First-principles data

Crystal  Space group  System  lab value  Functional  Remark  Result
TmRu2  P63/mmc  no spin  -  r2SCAN  -  ρ 11.98 g/cc; D(EF) 1.047 per eV per atom
Au2Fe2CuF14  P-1, #2  -  -  r2SCAN+rVV10  -  ρ 4.80 g/cc; energy relative to competing phases 56 meV atom⁻¹; cohesion energy 3.65 eV atom⁻¹
Co2Ti10CN4I3  P-4m2  -  -  r2SCAN  -  ρ 4.89 g/cc; energy relative to competing phases 112 meV atom⁻¹; cohesion energy 5.46 eV atom⁻¹; D(EF) 0.40 per eV per atom
SnCr2BaS5  P-1, #2  -  -  r2SCAN  -  ρ 3.90 g/cc; energy relative to competing phases 23 meV atom⁻¹; cohesion energy 4.25 eV atom⁻¹
V3PdSb3  P21  -  -  r2SCAN+rVV10  -  ρ 7.70 g/cc; energy relative to competing phases 58 meV atom⁻¹; cohesion energy 4.22 eV atom⁻¹; D(EF) 0.37 per eV per atom
CdRb2F6  Fm-3m, #225  -  -  r2SCAN  -  ρ 4.176 g/cc; average nearest-neighbor distance 2.265 Å; a-axis length 8.582 Å
BiMg2N  Cmcm, #63  -  -  r2SCAN  -  ρ 5.96 g/cc; energy relative to competing phases 102 meV atom⁻¹; cohesion energy 3.17 eV atom⁻¹; D(EF) 0.23 per eV per atom
melt-quenched amorphous Zn0.67Ga0.17Hf0.16O1.25  -  -  -  r2SCAN+rVV10  a learned potential made the glass  mass density 6.298 g/cc; E-modulus 103.529 GPa; mean number of nearest neighbours around a cation 4.524; mean bond length ⟨d⟩ 1.990 Å; ΔE_form -2.088 eV atom⁻¹
Mg2SiB6  P6/mmm, #191  -  -  r2SCAN  -  ρ 2.87 g/cc; energy relative to competing phases 220 meV atom⁻¹; cohesion energy 4.97 eV atom⁻¹; D(EF) 0.14 per eV per atom
Al2V3C  P4_132, #213  -  -  r2SCAN  -  ρ 4.97 g/cc; energy relative to competing phases 26 meV atom⁻¹; cohesion energy 5.27 eV atom⁻¹; D(EF) 0.52 per eV per atom
hcp Au  P63/mmc  -  a = 2.9, c = 4.88 Å (diffraction); Au (native gold, Fm-3m): density 19.3 g/cm³  r2SCAN  -  ρ 18.58 g/cc; average nearest-neighbor distance 2.896 Å; a-axis length 2.896 Å; unit cell dimension c 4.846 Å; mean separation ⟨d⟩ between gold and its 12 closest neighbors 2.920 Å
LaBi3Sn3Se3S9  R3c  -  -  r2SCAN  -  ρ 5.41 g/cc; energy relative to competing phases 66 meV atom⁻¹; cohesion energy 3.56 eV atom⁻¹